Computed values

## Nb2V3Ge in R-3m
r2SCAN results
colour CIELAB (L*): 82
colour CIELAB (a*): 0.00
colour CIELAB (b*): 6
colour CIELAB (C*): 6

## C13H8Br2O in Ccc2
r2SCAN+rVV10 results
volume: 11.6 Å³ per atom
observed: volume 12.47 Å³/atom (293 K, diffraction)

## GeH8 in I-4m2, at 1 GPa
mTASK results
remark: doubtful
hole mass (harmonic mean over directions): 3.640 m_e

## Y2GeO5 in Pnma
r2SCAN results
rms displacement along one axis at 0 K (Y): 0.034 Å
rms displacement along one axis at 0 K (Ge): 0.033 Å
rms displacement along one axis at 0 K (O): 0.054 Å

## MnPd5Au2 in Pbam
r2SCAN results
field gradient Vzz (Mn): 0.53 ×10²¹ V/m²
field gradient's asymmetry (Mn): 0.72
quadrupole coupling size (Mn): 4.22 MHz
highest NQR line (Mn): 1.17 MHz

## In2(CN2)3 in R-3c, substitutional silicon impurity at the nitrogen site (Si_N)
r2SCAN with HSE06 band edges results
remark: further charges may be stable
transition level above valence band (+3/+1): 2.02 eV
transition level below conduction band (+3/+1): 1.35 eV
transition level above valence band (+1/-1): 2.13 eV
transition level below conduction band (+1/-1): 1.23 eV

## Y3AsTe2 in P-3m1, substitutional zirconium impurity at the yttrium site (Zr_Y) (next to 3 As and 3 Te), 1/12 substitution
HSE06 results
density of states within about 0.4 eV of the Fermi level: 0.439 states/eV per atom

## Nb3W2Mo2 in P-1
r2SCAN results
colour CIELAB (L*): 81
colour CIELAB (a*): 2
colour CIELAB (b*): 0.00
colour CIELAB (C*): 2

## ordered W0.5Mo0.5Se0.75Te1.25 in Cm, 8 GPa
B3PW91 results
calculated band gap: 1.26 eV

## K3TlF6 in P21/c, gap: G0W0
the Bethe-Salpeter equation (on r2SCAN's bands) results
binding energy of the lowest singlet exciton by the Bethe-Salpeter equation: 2.385 eV
height of the first bright exciton above the lowest singlet: 461 meV
separation of the lowest singlet from the first that isn't dark: 257 meV
total oscillator strength of the first bright exciton: 0.51 per nm³
best-polarised oscillator strength of the first bright exciton: 1.5 per nm³
height of the lowest singlet exciton above the lowest triplet: 1138.7 meV

## Sc2Pd3 in Cmcm
r2SCAN results
mean Bader basin volume (Sc): 10.5 Å³
mean Bader basin volume (Pd): 21.5 Å³

## Ag4ZnIn7 in P-3m1
r2SCAN results
unscreened plasma energy of free electrons: 7.33 eV
least unscreened plasma energy over polarisations: 5.83 eV
lowest plasmon: 10.32 eV
plasmonic quality −ε1/ε2 at 633 nm: 1.3
sunlight absorbed by an opaque piece: 16 %
daylight through a 10 nm film: 16 %

## Al4Si3N8 in P3m1
r2SCAN, of the electrons alone, at long wavelengths results
birefringence: 0.013
refractive index: 2.062

## K2LaCl5 in Pnma
r2SCAN with spin–orbit coupling results
valence spin splitting: 0.00 meV
valence spin splitting coefficient α: 0.00 eV Å
conduction spin splitting: 0.00 meV
conduction spin splitting coefficient α: 0.00 eV Å

## GdCoAl2 in Cmcm
r2SCAN results
net magnetic moment: 1.84 μB per atom

## CuSbAsO6 in C2/c
r2SCAN results
electron density of states mass: 7.0 m_e
effective density of conduction states at 300 K: 4.6e+20 per cm³
distance to the next conduction band of its spin: 1.77 eV
hole mass: 3.2 m_e
hole density of states mass: 5.8 m_e
effective density of valence states at 300 K: 3.5e+20 per cm³